First-principles data

We ran mTASK on Hg<sub>2</sub>Mg<sub>3</sub>Se<sub>5</sub> (I-4m2, #119) and found that its calculated lowest direct bandgap is 1.653 eV.
We ran MGGAC on Al4SeS3 (P1) (on the lattice of Ga4SeS3) and found that its calculated lowest direct bandgap is 1.868 eV.
When CoCl<sub>3</sub> (P-31m, #162) is calculated with DD-RSH-CAM, the calculated lowest direct bandgap is 4.422 eV and the median optical excitation energy is 8.511 eV.
We ran DFT-LDA on BiMgO<sub>3</sub> (R-3, #148) (under biaxial strain of +2% in the (10-10) plane, other dimensions fixed) and found that its calculated lowest direct bandgap is 0.598 eV.
We ran r2SCAN meta-GGA on Ba₂HFI₂ (P4̄m2, #115) (-0.8% uniaxial strain along [110]) and found that its calculated lowest direct bandgap is 4.065 eV.
When Sb<sub>4</sub>Se<sub>3</sub> (Pnma, #62) (under 1.5 GPa) is calculated with N12-SX, the calculated lowest direct bandgap is 1.446 eV.
When CaRb<sub>2</sub>F<sub>4</sub> (I4/mmm, #139) is calculated with HSE06 hybrid DFT, the calculated lowest direct bandgap is 7.967 eV.
When Al<sub>5</sub>P<sub>2</sub>As<sub>3</sub>(100) (C2, #5) (13.3 Å thin film) is calculated with HISS+SOC, the calculated lowest direct bandgap is 1.254 eV.
We ran r2SCAN meta-GGA on Zn<sub>2</sub>CdMgO<sub>4</sub> (I-4m2, #119) (+2% isotropic strain within the (001) plane) and found that its calculated lowest direct bandgap is 2.547 eV.
When SrCaHf2O6 (Imm2) is calculated with evGW0@r²SCAN, the calculated lowest direct bandgap is 6.304 eV.
We ran HSE06+D3(BJ) on 4H-SnS2 (P63mc) (+2% biaxial strain in the (0001) plane, other dimensions held) and found that its calculated lowest direct bandgap is 2.408 eV. In experiments on unstrained SnS2 (P-3m1), the smallest direct gap is 2.88 eV (optical measurement).
When LaSeI (Pnma) is calculated with MN12-SX, the calculated lowest direct bandgap is 3.763 eV.
When Ga<sub>2</sub>Ti<sub>6</sub>Se (Fm-3m, #225) is calculated with HSE06 hybrid DFT (remark: doubtful: the gap is so narrow that the bands may be crossed or inverted), the calculated lowest direct bandgap is 0.083 eV.
When CdCu<sub>2</sub>SiSTe<sub>2</sub>Se (Cm, #8) is calculated with DD-r²SCANH, the calculated lowest direct bandgap is 1.311 eV.
We ran DFT-LDA on C<sub>2</sub>F<sub>6</sub>Hg<sub>2</sub>O<sub>6</sub>S<sub>2</sub> (P-1, #2) and found that its calculated lowest direct bandgap is 3.532 eV.
We ran HSE06 hybrid DFT on GaInAg<sub>2</sub>Se<sub>2</sub>Te<sub>2</sub> (C2, #5) (+1% isotropic strain within the (001) plane) and found that its calculated lowest direct bandgap is 1.087 eV, its E<sub>strained</sub> − E<sub>unstrained</sub> is 1.356 meV/atom and its mean biaxial stress (tension positive) is 0.732 GPa.